Compound; Symmetry; Case; Functional; Remark; Result; expt.
cubic germanium selenide; -; -; DFT-r2SCAN; -; "Ge 4s contribution to N(EF) in states per eV per Ge atom 0.001; Ge 4p contribution to N(EF) in states per eV per Ge atom 0.003; Se 4p contribution to N(EF) in states per eV per Se atom 0.001"; -
CuAlTeS; Cc; Ni_Cu; r²SCAN with HSE06 band edges; -; "no. of unpaired electrons for defect charge +1 2; no. of unpaired electrons for defect charge 0 1; no. of unpaired electrons for defect charge -1 0.00"; -
LaPt2Si3; I4/mmm; -; DFT-r2SCAN; -; avg. Im ε_inter for λ from 800 to 2500 nm 23; -
Ba2AlTaO6 (barium aluminum tantalate); Fm-3m; -; DFT-PBEsol; without LO-TO splitting; highest optical phonon frequency at Γ 782 cm^-1; -
Sc3SnN; Pm-3m; -; DFT-r2SCAN; -; "mean Bader atomic volume of scandium 11.7 Å^3; mean Bader atomic volume of tin 38.1 Å^3; mean Bader atomic volume of nitrogen 14.7 Å^3"; -
gamma-tungsten trioxide; -; -; PBE+U; -; calculated band gap 1.68 eV; band gap = 2.7 eV (n-type)
HgIn2NpCl6; R3; -; r²SCAN+U; -; "Np-site μ_spin magnitude (incl. SOC) 2.74 μB; net spin moment with SOC 2.87 μB per formula unit"; -
α-bismuth selenide; -; -0.5% uniaxial strain along [11-20]; r²SCAN+D3(BJ); -; calculated Eg^dir 0.634 eV; unstrained Bi2Se3 (tetradymite, R-3m): band gap = 0.27 eV (298 K)
TbScO3; Pnma; -; rVV10; -; E_form -3.77 eV per atom; -
AgBS2; I-42d; -; DFT-r2SCAN; -; mean atomic volume 16.1 Å^3/atom; -
CoPd3; R-3m; at 5 GPa; OFR2; -; magnetic moment per atom 0.72 μ_B/atom; CoPd3 (alloy, Fm-3m) at ambient pressure: saturation moment per atom = 0.85 μB (magnetic induction)
I41/amd HfSiO4(101) on P-4m2 Ga2AsP(112) [zincblende (110)]; -; -; r²SCAN+rVV10; -; "ideal work of separation (W_sep) 0.577 J m-2; shortest distance across the interface 1.99 Å; interface dipole potential step ΔV -0.336 eV"; -
Nb14ZnSn; P4/mmm; -; DFT-r2SCAN; -; "4d-projected electron count per Nb site in the occupied bands 4.3; DOS-weighted average of E − EF over occupied Nb 4d states -1.77 eV; 3d-projected electron count per Zn site in the occupied bands 9.9; DOS-weighted average of E − EF over occupied Zn 3d states -7.02 eV; 5s-projected electron count per Sn site in the occupied bands 1.2; DOS-weighted average of E − EF over occupied Sn 5s states -8.53 eV"; -
NaCeTiO4; P4/nmm; -; r²SCAN+U; -; "5d-projected electron count per Ce site in the occupied bands 1.2; occupied Ce 5d band center relative to the valence band maximum -4.94 eV; 4f-projected electron count per Ce site in the occupied bands 1.2; occupied Ce 4f band center relative to the valence band maximum -0.59 eV; 3d-projected electron count per Ti site in the occupied bands 2.0; occupied Ti 3d band center relative to the valence band maximum -5.86 eV"; -
NbCr2Si6; C222; -; DFT-r2SCAN; -; "mean Bader atomic volume of niobium 12.9 Å^3; mean Bader atomic volume of chromium 10.4 Å^3; mean Bader atomic volume of silicon 13.5 Å^3"; -
HfMnAl2; Cmcm; -; DFT-r2SCAN; -; "stiffness coefficient c44 78.1 GPa; stiffness coefficient c55 123 GPa; stiffness coefficient c66 68.0 GPa"; -
CdGeN2; Pna21; -; r²SCAN with spin–orbit coupling; -; "undoped conductivity σ along lattice vector a divided by scattering time τ at 900 K 0.0020 ×10¹⁸ per Ω m s; undoped electrical conductivity over relaxation time along the b axis at 900 K 0.0020 ×10¹⁸ per Ω m s; conductivity-to-relaxation-time ratio (undoped, c direction, 900 K) 0.0022 ×10¹⁸ per Ω m s"; -
La4RhZn; F-43m; -; DFT-r2SCAN; -; E_form -0.42 eV per atom; -
Sr2Ni2In; Immm; -; DFT-r2SCAN; -; site-resolved magnetic moment (Ni) 0.07 μB; -
Ca2ScAg2; P4/mbm; -; DFT-r2SCAN; -; mean atomic volume 26.1 Å^3/atom; -
C26H10F2N4S2; P-1; at 2 GPa; rVV10; -; mean atomic volume 10.0 Å^3/atom; C26H10F2N4S2 (P-1) at ambient pressure: volume = 11.63 Å³/atom (298 K, diffraction)
Rh2PtGa; P4/mmm; -; DFT-r2SCAN; -; E_form -0.36 eV per atom; -
Ca2PtRhO6; C2/m; at 600 K; DFT-r2SCAN; -; "cubic anharmonic force as a percentage of the harmonic force at classical thermal displacements 20; 100 × τ_4ph⁻¹/τ_total⁻¹ for heat-carrying modes 7; wave-like tunneling share of κL in percent 5"; -
Mg3La4Ge; P4/mmm; +0.5% biaxial strain in the (110) plane; DFT-HSE06; -; calculated band gap 0.00 eV; -
Cs3CaPb2Cl9; P-3m1; -; r²SCAN with spin–orbit coupling; -; "valence-band spin splitting 0.00 meV; spin-splitting parameter α of the valence band 0.00 eV Å; spin-splitting energy ΔE (CB) 0.00 meV; conduction band spin splitting parameter αc 0.00 eV Å"; -
Rb4Fe2O5; C2/c; -; r²SCAN+U; -; "largest spin magnetic moment in an atom-centered sphere 3.60 μB; total energy of the lowest non-AM ordering minus that of the lowest AM ordering -82 meV per magnetic atom"; -
MgBeO2; Pna21; -; DFT-r2SCAN; -; "ε∞ 2.89; vibrational part of the static dielectric constant 4.30; optical index n 1.70; birefringence Δn 0.012; sub-gap reflectivity R 0.067; electronic polarisability 3.33 Å³ per formula unit"; -
In3VO6; R-3; -; r²SCAN+U; -; "m*_DOS (electrons) 0.18 m₀; 300 K effective density of conduction-band states NC 1.9e+18 cm^-3; E(next same-spin CB) − E(lowest CB) 1.10 eV; energy distance to the bottom of the conduction band of opposite spin 0.10 eV; mh 3.3 m₀; density-of-states mass md* for holes 4.0 m₀"; -
TiPdGe; P63/mmc; -; DFT-PBEsol; -; "elastic tensor component C44 39.99 GPa; direction-averaged Drude plasma frequency 4.749 eV; bare in-plane plasma frequency ωp,ab 3.111 eV; ħω_p,c 6.950 eV; ρ × λ (directional average) 9.257 10⁻¹⁶ Ω m²; bulk resistivity × MFP, basal plane 21.56 10⁻¹⁶ Ω m²"; -
In6GaBi; P4/mmm; -; MACE-MPA-0 (machine-learned potential); -; mean atomic volume 27.1 Å^3/atom; -
W4Fe3; P6/mmm; -; DFT-r2SCAN; -; "mean Bader atomic volume of tungsten 15.7 Å^3; mean Bader atomic volume of iron 11.2 Å^3"; -
Na2Cu2NpSe4; C2/m; -; DFT-r2SCAN; -; energy offset ΔE to the next same-spin valence band 0.42 eV; -